Computed values

| compound | symmetry | case | functional | remark | result | lab value |
|---|---|---|---|---|---|---|
| Sn4Co4Ca3 | I-43m | - | r²SCAN | - | volume 20.9 Å³ per atom | - |
| Sc7CoCl12 | R-3 | mobile electrons | r2SCAN + SOC | The undoped crystal's own electrons and holes change the coefficient by 10 μV/K or more up to 10²⁰ per cm³ at 300 K, up to 10²¹ at 600 K and up to 10²¹ at 900 K, and the second set's often at heavier doping and lower temperature too. Those values, of which some even have their sign reversed, hang on the gap, and on giving electrons and holes the same relaxation time. r2SCAN usually makes a gap too narrow. HSE06 gives these bands a gap of 0.65 eV; The electrons are so heavy that they may hop rather than move in bands, which the calculation assumes | peak relaxation-time-normalized power factor at room temperature 2.3 ×10¹⁰ W/(m K² s); peak relaxation-time-normalized power factor at 600 K 0.18 ×10¹⁰ W/(m K² s) | - |
| AlCsPH | P63mc | - | r²SCAN | - | volume 23.5 Å³ per atom | - |
| Cr3CN(1 1 0) slab | Cmcm | 7.9-Å-thick slab | GGA-PBEsol | - | surface formation energy 2.97 J/m² | - |
| CdZnCo2F8 | Cmmm | at 300 K | r2SCAN+U | - | 50% quantile of the κL-weighted phonon frequency distribution 66 cm⁻¹; 90% quantile of the κL-weighted phonon frequency distribution 202 cm⁻¹ | - |
| Cd7MgTe8 | F-43m | Li_Cd, 24g site at (0.0, 0.25, 0.25), under growth conditions most favorable to the defect | r2SCAN+rVV10 with HSE06 band edges | - | defect formation energy at the valence band maximum (q = +1) 1.26 eV; defect formation energy at the valence band maximum (q = 0) 1.01 eV; defect formation energy at the valence band maximum (q = -1) 1.10 eV | - |
| ZnLa6Ge | I4/mmm | - | r²SCAN | - | unscreened Drude plasma frequency ħω_p 2.52 eV; minimum unscreened plasma energy over polarizations 2.04 eV; lowest plasmon energy 11.15 eV; negative of the ratio of the real to the imaginary part of the permittivity at 633 nm 0.40; solar absorptance at zero transmittance 32 %; luminous transmittance of a 10 nm thick film 20 % | - |
| Sn2Ti3O10 | Cmm2 | V_O[0], Wyckoff 4e, x = 0, y = 0.19, z = 0.9, oxygen-rich growth conditions | r²SCAN | - | formation enthalpy 4.16 eV | - |
| ZnZr6C4 | Cmcm | - | r²SCAN | - | reflectivity at 450 nm 42 %; reflectivity at 550 nm 41 %; reflectivity at 633 nm 42 %; reflectivity at 650 nm 43 % | - |
| W4YNa5O16 | I41/a | - | r²SCAN | - | theoretical band gap 5.08 eV | - |
| terbium iron borate | R32 | - | r2SCAN+U shifted to the HSE06 gap | - | refractive index n (λ → ∞) 1.92; electronic dielectric constant 3.69; index of refraction n for 589 nm light 1.97; optical anisotropy Δn in the long-wavelength limit 0.077; Δn(589 nm) 0.085; Abbe number (νd) 23 | - |
| V2Mg2CuO8 | P21/c | - | HSE06, on the structure from r2SCAN+U, of the electrons alone, at long wavelengths | - | birefringence Δn 0.099; index of refraction (n) 1.966 | - |
| HfAu | P4/nmm | - | DFT-LDA | - | DOS near EF (about ±0.2 eV) 0.476 states/eV per atom | - |
| C4H4O4 | Pc | - | r2SCAN+rVV10 | - | mean on-site interatomic force constant (IFC) for C 839 N/m; mean on-site interatomic force constant (IFC) for H 212 N/m; mean on-site interatomic force constant (IFC) for O 501 N/m | - |
| KPHSe3 | C2/m | - | r2SCAN+rVV10 | - | energy above the hull (EAH) 13 meV atom⁻¹; cohesive energy (E_coh) 3.00 eV atom⁻¹; mass density 3.42 g/cm3 | - |
| Ba3Ge2N2 | P21/m | - | r2SCAN+rVV10 | - | rms vibrational amplitude of N in the a direction at 298 K 0.117 Å; square root of the b-axis mean-square displacement of N at 298 K 0.119 Å; 298 K rms displacement ⟨u_c²⟩^(1/2) of nitrogen atoms 0.095 Å | - |
| C36H28CuN2O2 | P-1 | - | r2SCAN+rVV10 | - | mean Bader charge on nitrogen atoms -1.30 e; mean Bader charge on hydrogen atoms 0.04 e; mean Bader charge on copper atoms 1.12 e; mean Bader charge on carbon atoms 0.07 e; mean Bader charge on oxygen atoms -1.19 e | - |
| Pd2La2Ca | P4/mbm | - | r²SCAN | - | interband contribution to ε2 at 0.5 eV 59; interband contribution to ε2 at 0.75 eV 45; interband contribution to ε2 at 1 eV 39; interband contribution to ε2 at 1.25 eV 27; interband contribution to ε2 at 1.5 eV 18; interband contribution to ε2 at 2 eV 15 | - |
| plutonium monoantimonide | P4/mmm | - | r2SCAN+rVV10 | - | D(EF) with spin-orbit interaction 1.49 per eV per atom | - |
| Pd2Ni2TiZr2As4 | Pm | - | r²SCAN | - | mean Bader charge on zirconium atoms 1.63 e; mean Bader charge on titanium atoms 1.45 e; mean Bader charge on nickel atoms -0.14 e; mean Bader charge on palladium atoms -0.47 e; mean Bader charge on arsenic atoms -0.87 e | - |
| Ba2Mg0.75Zn0.25TeO6 | Fm-3m | random alloy | r²SCAN | - | mean first-shell distance R for Mg–O pairs 2.13 Å; mean first-shell distance R for Zn–O pairs 2.13 Å | - |
| Pd2PtFeMn2 | P4mm | +1.5% axial strain in the [110] direction | r²SCAN | not the ground state | DOS near EF (about ±0.2 eV) 0.520 states/eV per atom; spin polarization P close to the Fermi level -56.22 %; largest atomic spin magnetic moment 4.132 μB; total energy per atom referenced to zero strain 1.411 meV atom⁻¹; uniaxial stress σ (positive in tension) 1.945 GPa | - |
| C12H8Br2S | Pc | - | r2SCAN+rVV10 | - | volume 12.0 Å³ per atom | volume 12.43 Å³/atom (100 K, diffraction) |
| Al2O3(0001) (corundum type)/Pd(001) interface | - | - | r2SCAN+rVV10 with HSE06 band edges | - | n-type Schottky barrier height 5.55 eV | - |
| In4MgCaS8 | R3m | absolute temperature 300 K | r²SCAN | - | 50% thermal conductivity accumulation frequency at 100 nm grain size 38 cm⁻¹; 90% thermal conductivity accumulation frequency at 100 nm grain size 127 cm⁻¹ | - |
| In4PdCe(0 1 0) slab | Cmcm | terminated by 2 In over In and, on the other side, terminated by In over Ce | r²SCAN | - | mean E_surf 0.92 J/m²; mean tensile surface stress averaged over in-plane directions 0.7 N/m | - |
| Sn3In2Mg3 | C2 | - | r²SCAN | - | unscreened Drude plasma frequency ħω_p 5.75 eV; minimum unscreened plasma energy over polarizations 4.75 eV; lowest plasmon energy 12.27 eV; negative of the ratio of the real to the imaginary part of the permittivity at 633 nm 1.1; solar absorptance at zero transmittance 19 %; luminous transmittance of a 10 nm thick film 13 % | - |
| AlTiHf | P63/mmc | - | r²SCAN | - | elastic stiffness C11 229 GPa; elastic stiffness C12 93.2 GPa; elastic stiffness C13 54.7 GPa; elastic stiffness C33 215 GPa; elastic stiffness C44 83.1 GPa | - |
| B-type promethium sesquioxide | - | - | r2SCAN shifted to the HSE06 gap | - | refractive index n (λ → ∞) 2.01; electronic dielectric constant 4.02; index of refraction n for 589 nm light 2.04; optical anisotropy Δn in the long-wavelength limit 0.044; Δn(589 nm) 0.047; Abbe number (νd) 40 | - |
| Al6GaSb7 | R3m | - | GGA-PBEsol | - | average electron effective mass 0.08 m₀ | - |
| C16H8Br8GaS4Se8 | C2/c | -1% axial strain in the [001] direction | DFT-LDA | - | DOS near EF (about ±0.4 eV) 0.072 states/eV per atom | - |
| GaBiTeO6 | P312 | V_Ga | r2SCAN with HSE06 band edges | further charges may be stable | FWHM at room temperature of the luminescence from electron capture by a centre of charge 0 0.84 eV | - |